First-principles data

Task: estimate the DFT (r2SCAN) result for tetragonal Ta2B (ditantalum boride) (space group #87).
Answer: V/N 13.6 A^3/atom
In the lab, Ta2B (I4/mcm) shows a volume of 13.56 Å³/atom (diffraction).

Task: estimate the r²SCAN with HSE06 band edges result for a V(N) center in rhombohedral Sc2(CN2)3 (scandium carbodiimide) (space group #167) (in equilibrium with the phases into which the crystal would decompose) (remark: further charges may be stable).
Answer: energy of formation for net charge +1 with the electron chemical potential at the VBM -0.40 eV, energy of formation for net charge 0 with the electron chemical potential at the VBM 3.12 eV and energy of formation for net charge -1 with the electron chemical potential at the VBM 7.01 eV

Task: estimate the DFT (r2SCAN) result for hexagonal Rh3HfGe2 (space group #194).
Answer: ΔEf -0.79 eV/atom

Task: estimate the hybrid DFT (HSE06) result for tetragonal InCuSiTe4 (space group #82).
Answer: total magnetic moment per atom 0.00 μB/atom

Task: estimate the DFT (r2SCAN) result for orthorhombic InCu2Ca (space group #51).
Answer: ΔEf -0.28 eV/atom

Q: What does hybrid DFT (HSE06) give for orthorhombic GaB4As5 (space group #44)?
A: The computed E_gap is 1.08 eV.

Q: What does r²SCAN + SOC give for electrons in YBi2InO6 (space group P21/c)?
A: The maximum PF/τ at room temperature is 11 ×10¹⁰ W/(m K² s), the maximum PF/τ at 600 K is 19 ×10¹⁰ W/(m K² s) and the maximum PF/τ at 900 K is 24 ×10¹⁰ W/(m K² s).

Q: What does DFT (r2SCAN) give for hexagonal Al3RhNi2Zr3 (space group #189)?
A: The main component Vzz of the EFG tensor at Zr is 2.27 ×10²¹ V/m², the EFG asymmetry parameter η at the Zr site is 0.48, the modulus of the zirconium nuclear quadrupole coupling e²Qq/h is 9.68 MHz, the highest-frequency Zr NQR line is 2.79 MHz, the main component Vzz of the EFG tensor at Ni is 5.91 ×10²¹ V/m² and the EFG asymmetry parameter η at the Ni site is 0.00.

Task: estimate the DFT (r2SCAN) result for orthorhombic Ni5Mn (space group #65).
Answer: logarithmic volume derivative of the magnetic moment 0.57 and bulk modulus of elasticity 197 GPa

Task: estimate the DFT (r2SCAN) result for tetragonal Ga2Ir2Co2MnHf (space group #115).
Answer: nearest-neighbour bond length d(Co–Ga) 2.56 angstrom, nearest-neighbour bond length d(Mn–Co) 2.56 angstrom, nearest-neighbour bond length d(Ir–Ga) 2.58 angstrom, nearest-neighbour bond length d(Mn–Ir) 2.58 angstrom and nearest-neighbour bond length d(Hf–Ir) 2.66 angstrom

Task: estimate the PET-OMat-S (machine-learned potential) result for monoclinic AsTe2 (space group #12).
Answer: lowest Γ-point phonon frequency excluding acoustic modes (imaginary reported as negative) -36.48 cm-1

Q: What does DFT (r2SCAN) give for monoclinic IrNi6Fe2 (space group #12)?
A: The ωp is 4.39 eV, the √⟨v_F²⟩ is 3.27 ×10⁵ m/s, the product of resistivity and mean free path is 11.8 ×10⁻¹⁶ Ω m², the lowest Drude plasma frequency is 3.84 eV, the ωp,max is 4.64 eV and the resistivity × MFP along the best axis is 9.93 ×10⁻¹⁶ Ω m².

Task: estimate the diffusion Monte Carlo on cohesion (with LDA's fixed nodes) result for orthorhombic MgB2C2 (space group #64).
Answer: DMC cohesive energy 5.99 eV/atom

Q: What does DFT (PBEsol) give for Ti2HfMoC4 (space group C2/m) (-0.75% biaxial strain in the (001) plane)?
A: The V/N is 10.4 A^3/atom.

Q: What does MS2 give for tetragonal CuN3 (copper(I) azide) (space group #88)?
A: The ΔEf is 0.79 eV/atom.
Measurements on CuN3 (I41/a) find a formation enthalpy of 67.2 kcal/mol.

Q: What does r²SCAN+U give for monoclinic Nb6FeBa8O24 (space group #12)?
A: The electron occupation of the 2p subshell per oxygen atom is 5.0 and the mean energy of the filled oxygen 2p states measured from the valence band edge is -3.54 eV.

Q: What does hybrid DFT (HSE06) give for Na2SnTeO6 (space group R3) (-1% uniaxial strain along [0001])?
A: The computed smallest valence-to-conduction band gap at the same k-point is 4.543 eV.

Task: estimate the r²SCAN+rVV10 result for Gd4CoI5 (space group P-1).
Answer: mean Bader charge on gadolinium atoms 1.42 e, mean Bader charge on cobalt atoms -2.14 e and mean Bader charge on iodine atoms -0.71 e

Q: What does DFT (PBEsol) give for a Ru(Co) center in Heusler GaCo2Ti (1 in 16)?
A: The lattice parameter along the a axis is 5.772 angstrom, the mean distance between the dopant and its 8 nearest neighbours is 2.539 angstrom and the change in average atomic volume is 0.998 %.

Q: What does DFT (r2SCAN) give for tetragonal Ga2AuTi (space group #123)?
A: The interband imaginary permittivity ε″ at 3 eV is 14 and the interband imaginary permittivity ε″ at 5 eV is 11.

Q: What does DFT (PBEsol) give for tetragonal CoZr2 (space group #140)?
A: The V/N is 17.7 A^3/atom.
When it is measured, the volume is 18.62 Å³/atom (diffraction).

Task: estimate the r²SCAN+U+rVV10 result for trigonal FeMnCsCl6 (space group #149).
Answer: formation energy relative to the convex hull 43 meV per atom and ρ_calc 2.76 g/cc

Q: What does DFT (r2SCAN) give for monoclinic GaAs3O9 (space group #9)?
A: The stiffness matrix element C11 is 106 GPa, the stiffness matrix element C12 is 52.0 GPa, the stiffness matrix element C13 is 25.8 GPa, the stiffness matrix element C22 is 123 GPa, the stiffness matrix element C23 is 35.4 GPa and the stiffness matrix element C33 is 77.6 GPa.

Q: What does r²SCAN + SOC give for holes in La2YScS6 (space group P21/c)?
A: The Seebeck coefficient at 900 K and a carrier concentration of 1e+18 cm⁻³ is 641 uV/K, the Seebeck coefficient at 900 K and a carrier concentration of 1e+19 cm⁻³ is 443 uV/K, the Seebeck coefficient at 900 K and a carrier concentration of 1e+20 cm⁻³ is 255 uV/K and the Seebeck coefficient at 900 K and a carrier concentration of 1e+21 cm⁻³ is 110 uV/K.

Task: estimate the DFT (PBE) result for InSb (indium antimonide).
Answer: stiffness matrix element C33 54.1 GPa, stiffness matrix element C44 25.6 GPa and stiffness matrix element C66 25.6 GPa
As measured, it has a C44 of 30.2 GPa (cubic, single crystal, 298 K).

Task: estimate the DFT (r2SCAN) result for tetragonal RhFeSrAs2 (space group #119).
Answer: ρ_calc 6.62 g/cc

Task: estimate the hybrid DFT (HSE06) result for rhombohedral Pb2SrAs2 (space group #166).
Answer: computed Eg^dir 0.07 eV, computed E_gap with SO coupling 0.14 eV and computed Eg^dir (with SOC) 0.17 eV

Task: estimate the hybrid DFT (HSE06) result for Sr2GeAsN (space group P21/m).
Answer: computed Eg^dir 1.15 eV and computed E_gap with SO coupling 0.58 eV

Task: estimate the DFT (r2SCAN) result for orthorhombic AlAuCaSr (space group #38).
Answer: ρλ product along the least favorable axis 33.7 ×10⁻¹⁶ Ω m²

Q: What does r²SCAN+rVV10 give for orthorhombic AlAuS2 (space group #72)?
A: The exfoliation energy is 21.9 meV/Å^2, the per-atom exfoliation energy is 104 meV per atom and the single-layer ionisation potential is 5.33 eV.

Q: What does DFT (r2SCAN) give for La2Y3Sn2 (space group C2/m)?
A: The ρλ product along the least favorable axis is 521 ×10⁻¹⁶ Ω m².

Task: estimate the DFT (PBEsol) result for Cr4RhPt (space group F-43m).
Answer: near-Fermi-level density of states (DOS, window half-width ≈ 0.2 eV) 0.977 states/eV per atom